Simulation summary

Within r²SCAN+U+rVV10, CoMnO4 (Pmc2_1) is found to have an energy above the ground-state hull of 145 meV per atom and a D_calc of 4.84 g/cm^3.
Within r2SCAN, the neutral point defect V_Pd in SrPd3O4 (Pm-3n) (Pd-rich growth conditions) is found to have a formation energy before geometry optimization of 2.28 eV and a total magnetic moment change ΔM of 0.0 μB.
PdTl2Cl6 (Fm-3m) was studied in SevenNet-l3i5 (machine-learned potential), where its E_f equals -0.76 eV atom⁻¹.
When VO2 (P21/c) is measured, the density is 4.65 g/cm³ (specific gravity). When VO2 (monoclinic M1, P21/c) is measured, the bulk modulus is 213 GPa (300 K, high-pressure powder XRD). vanadium dioxide (I4/m) was studied in r²SCAN+U, where its modulus of rigidity (G) equals 51.0 GPa, its modulus of elasticity equals 137 GPa, its Poisson's ratio ν equals 0.35, its D_calc equals 3.82 g/cm^3, its K equals 146 GPa and its universal anisotropic index equals 3.7.
Zr2Pt (I4/mcm) was studied in r2SCAN, where its imaginary part of the interband dielectric function at 0.5 eV equals 122, its imaginary part of the interband dielectric function at 0.75 eV equals 78, its imaginary part of the interband dielectric function at 1 eV equals 41, its imaginary part of the interband dielectric function at 1.25 eV equals 37, its imaginary part of the interband dielectric function at 1.5 eV equals 31 and its imaginary part of the interband dielectric function at 2 eV equals 20.
Within r2SCAN, ZrCuZn (P-62m) is found to have a stiffness matrix element C11 of 201 GPa, a stiffness matrix element C12 of 76.8 GPa, a stiffness matrix element C13 of 112 GPa, a stiffness matrix element C33 of 166 GPa and a stiffness matrix element C44 of 85.6 GPa.
LaAg2GaGe (P4/nmm) was studied in r2SCAN, where its theoretical electronic band gap equals 0.00 eV.
Li8Sr3Ca3Si4N12 (P2) was studied in r2SCAN, where its modulus of rigidity (G) equals 71 GPa and its modulus of elasticity equals 172 GPa.
La4PNTe2 (P2/m) was studied in r²SCAN+rVV10, where its color coordinate L* equals 57, its CIE a* equals -3, its CIELAB yellow-blue coordinate b* equals -3 and its CIE 1976 a,b chroma equals 4.
Within r²SCAN+rVV10, Li5Ta24Se49 (P3m1) is found to have an exfoliation energy of 16.2 meV/Å^2.
Within r²SCAN+rVV10, Au(001) on Li2CO3(001) (zabuyelite structure) is found to have an interlayer distance at the interface of 2.72 Å.
La3Mg3PdPt2 (P-62m) was studied in r2SCAN, where its theoretical electronic band gap equals 0.00 eV.
Within r²SCAN+U, CaZnVF6 (P-31c) is found to have a Zn NQCC (absolute value) of 3.41 MHz, a Zn NQR frequency ν_NQR (highest line) of 1.02 MHz, a Vzz(V) of 0.68 ×10²¹ V/m², an asymmetry parameter of the electric field gradient at V of 0.00, a V NQCC (absolute value) of 0.857 MHz and a V NQR frequency ν_NQR (highest line) of 0.184 MHz.
Within r²SCAN+rVV10, Cs3PrNd2Te6 (C2/m) is found to have an electron effective mass along the b axis of 0.42 m_e, an electron effective mass along [100] of 0.42 m_e and an electron effective mass perpendicular to the ab plane of 0.64 m_e.
Sb2Te(0001) (P-3m1) grown on MgSc2S4(110) (Fd-3m) was studied in r²SCAN+rVV10, where its smallest cross-interface atomic separation equals 2.96 Å and its interface dipole equals -0.11 eV.
LiMgAlH6 (R3) was studied in r2SCAN, where its cell volume per atom equals 9.3 Å³ per atom.
Ra3Co2H12 (P-3m1) was studied in r2SCAN, where its hole effective mass mh* in the (001) plane equals 31 m_e and its hole effective mass along c equals 49 m_e.
Within r²SCAN+rVV10 with HSE06 band edges, the point defect Te_Bi in SrMg2Bi2 (P-3m1) (growth conditions giving the lowest defect formation energy) is found to have a midgap formation energy of 0.26 eV.
C2/m CuAl(11-2) on Fm-3m RbI(110), fit 3 was studied in r²SCAN+rVV10 with HSE06 band edges (remark: this method failed a lab check: a barrier's change between two metals on one substrate), where its electron barrier height equals 1.74 eV and its hole barrier height equals 2.87 eV.
Within r2SCAN, LiZr2S3 (P3_1) is found to have a cell volume per atom of 17.4 Å³ per atom.
Ba3In2PuO9 (P-3m1) was studied in r²SCAN+U, where its theoretical direct gap Eg^dir equals 1.36 eV and its theoretical energy gap including spin-orbit interaction equals 1.02 eV.
NiPd4Se8 (R-3m) was studied in r2SCAN, where its Vzz(Ni) equals -1.25 ×10²¹ V/m², its asymmetry parameter of the electric field gradient at Ni equals 0.00, its Ni NQCC (absolute value) equals 4.89 MHz and its Ni NQR frequency ν_NQR (highest line) equals 2.45 MHz.
Within r2SCAN, Sr3Ag2Au (Cmmm) is found to have an Ag 4d electron count per atom (filled states) of 9.9, an EF-referenced center of mass of the occupied Ag 4d partial DOS of -4.96 eV, an Au 5d electron count per atom (filled states) of 9.9 and an EF-referenced center of mass of the occupied Au 5d partial DOS of -4.58 eV.
Within r²SCAN+rVV10, Pm-3m SrZrO3(100) on Fm-3m KBr(100) is found to have a separation work of 0.45 J m-2, a smallest cross-interface atomic separation of 2.67 Å and an interface dipole of 0.21 eV.
NbNi (R-3m) was studied in r2SCAN, where its average Bader charge of Nb equals 0.67 e and its average Bader charge of Ni equals -0.67 e.
Within Stillinger-Weber (force field), CdZn3Se3Te (Pmm2) (+2.4% strain along the [010] axis, no transverse cell relaxation) is found to have a wavenumber of the lowest-lying optical phonon at the Brillouin zone centre (negative if imaginary) of 63.27 cm^-1.
Ag2AlSbS4 (P1) was studied in r2SCAN, where its electronic contribution to the dielectric constant equals 7.44, its phonon contribution to the static permittivity equals 7.55, its refr. index equals 2.73, its birefringence magnitude equals 0.398, its sub-gap reflectivity R equals 0.215 and its electronic part of the polarisability (αel) equals 29.8 Å³ per formula unit.
Within r²SCAN with spin–orbit coupling, GaAlCrF6 (C2) is found to have a Cr orbital moment for magnetization along [1 0 −1] of -0.036 μB and a Cr orbital moment for magnetization along [0.95 0 1] of -0.012 μB.
Os3As2 (P-3m1) (applied [0001]–[11-20] shear of +4.5%) was studied in HSE06, where its wavenumber of the lowest-lying optical phonon at the Brillouin zone centre (negative if imaginary) equals 81.78 cm^-1.
Within HSE06 with spin–orbit coupling, MgSnAsP (Cc) is found to have an intrinsic thermopower at 900 K of -566 μV/K.
Within r²SCAN+rVV10 with HSE06 band edges, the RbH(100) (Fm-3m)/ZnTe(110) (F-43m) heterojunction, fit 2 is found to have a valence band discontinuity ΔEv (positive if higher in the film) of 0.956 eV and a conduction band discontinuity ΔEc (positive if higher in the film) of 2.82 eV.
KSnBi (P63mc) was studied in r²SCAN shifted to the HSE06 gap with spin–orbit coupling, where its theoretical absorption onset relative to the band gap equals 0.17 eV, its direct absorption edge (α = 10 μm⁻¹) equals 1.17 eV, its direct contribution to the absorption coefficient at 589 nm equals 39 per μm and its ideal PCE at 0.5 μm absorber thickness (direct transitions only) equals 0.1 %.